As measured, Rb2MnF6 (Fm-3m) has a = 8.528 Å (powder, experimental value quoted from Hoppe and Hofmann) and a density of 3.7 g/cm³ (cubic, K2PtCl6 type, flotation).
Task: estimate the PBEsol result for Rb2MnF6 (Fm-3m).
Answer: lattice parameter a 8.464 angstrom, D_calc 3.724 g/cm^3 and ⟨dNN⟩ 2.085 angstrom

Task: estimate the r2SCAN result for WCrN₂ (Cmcm).
Answer: ΔEf -0.6 eV atom⁻¹

Task: estimate the r2SCAN result for PtBi2 (P63/mmc).
Answer: ΔEf -0.2 eV atom⁻¹

Q: What does PBEsol give for ScPt (Pm-3m) (on the lattice of ScCu)?
A: The DOS within ~0.2 eV of EF is 0.621 states/eV per atom, the ħω_p (directional average) is 7.572 eV and the mean ρ0 × λ over crystal directions is 6.798 10⁻¹⁶ Ω m².

Q: What does PBE give for Al3VO6 (R3)?
A: The largest local moment is 1.48 μ_B, the magnetization is 0.00 T and the energy gain of the FM state over the most stable alternative spin configuration is -2 meV per magnetic atom.

Q: What does r2SCAN give for SmZn2Al2 (I4/mmm)?
A: The volume is 19 Å3/atom.

Q: What does PBE give for Sc2VIr5B2 (P4/mbm)?
A: The ΔEf is -0.8 eV atom⁻¹.

Q: What does r2SCAN+rVV10 give for YCuOSe (R-3m)?
A: The D_calc is 6.22 g/cm^3, the E_hull (compound itself excluded from the hull) is 46 meV atom⁻¹ and the cohesive energy per atom is 5.67 eV atom⁻¹.

In the lab, unstrained TiN (rock-salt (B1), Fm-3m) shows a band gap of 0 eV (a metal, no gap).
Task: estimate the PBEsol result for rock-salt titanium(III) nitride (Fm-3m) (-2% uniaxial strain parallel to [111]).
Answer: theoretical Eg 0.0 eV

Experimentally, Eu2SiO4 (P21/c) has an ordered moment of 6.45 μB (for Eu, saturation magnetization per Eu ion). Experimentally, Eu2SiO4 (orthorhombic, Pnma) has a saturation moment per atom of 1.71 μB (powder, 0 K).
Q: What does PBE give for Eu₂SiO₄ (europium(II) orthosilicate) (C2/m)?
A: The largest local moment is 6.66 μ_B, the magnetization is 1.64 T and the energy gain of the FM state over the most stable alternative spin configuration is 4 meV per magnetic atom.

Q: What does PBEsol+DMFT at 600 K, paramagnetic give for PdSnF6 (I4/m) (double counting: following, kelvin: 600)?
A: The DMFT gap in the paramagnetic phase is 4.6 eV, the largest long-lived local moment along one axis in paramagnetic DMFT is 1.9 μ_B and the largest instantaneous local magnetic moment along one axis from DMFT is 1.90 μ_B.

Task: estimate the r2SCAN result for Ga₃Y₂ (Cmcm).
Answer: net spin moment 0.1 Bohr magnetons per atom

Task: estimate the r2SCAN result for Cu₃Ti₂Zr₃H (P6₃/mcm).
Answer: volume 15 Å3/atom

Task: estimate the a calculation of masses (PBEsol's bands fitted to HSE06's, without spin-orbit coupling) result for SrAl2Te4 (I422) (carriers: electrons).
Answer: minimum eigenvalue of the electron effective mass tensor at the HSE06 level 0.26 m_e, largest principal electron effective mass (HSE06) 0.31 m_e, HSE06 electron DOS mass 0.29 m_e, assured DOS mass md* for electrons from HSE06 0.29 m_e, Nv*K* (electrons, HSE06) 1.0 and assured HSE06 conduction-band complexity factor 1.0

Task: estimate the r2SCAN result for Mn₂₃Th₆ (Fm-3m).
Answer: ΔEf 0.0 eV atom⁻¹

Task: estimate the PBEsol result for Sr₂SbH (P4/mmm).
Answer: volume 29 Å3/atom

Q: What does HSE03 give for ordered Sn₀.₅Si₀.₅O₂ (Cmmm)?
A: The theoretical minimum direct band gap is 3.312 eV.

Q: What does r2SCAN give for Hf₂CaBaO₆ (Pm)?
A: The theoretical minimum direct band gap is 4.464 eV.

Q: What does r2SCAN+U give for FeMnLiF₆ (P2₁)?
A: The D_calc is 3.58 g/cm^3 and the E_hull (compound itself excluded from the hull) is 47 meV atom⁻¹.

Experimentally, SrO (Fm-3m) at ambient pressure has a volume of 17.19 Å³/atom (298 K, diffraction).
Task: estimate the LDA result for B1 strontium monoxide (P = 12 GPa).
Answer: volume 15 Å3/atom

Task: estimate the optB88-vdW result for Ga₂Cd₂Sr (I4/mmm) (remark: doubtful: it includes the strain energy of another functional's geometry).
Answer: ΔEf -0.4 eV atom⁻¹

In experiments on Sn (I41/amd), the volume is 27.05 Å³/atom (diffraction).
Q: What does PBEsol give for hcp elemental tin (P6₃/mmc)?
A: The volume is 26 Å3/atom.

Q: What does r2SCAN+rVV10 give for MoRbS₂ (P-1)?
A: The net spin moment is 0.0 Bohr magnetons per atom.

Measurements on Bi2TeSe2 (alloy, R-3m) find a band gap of 0.25 eV (ARPES at 10-80 K).
Q: What does PBE give for tetradymite-type Bi₂TeSe₂?
A: The theoretical Eg is 0.9 eV.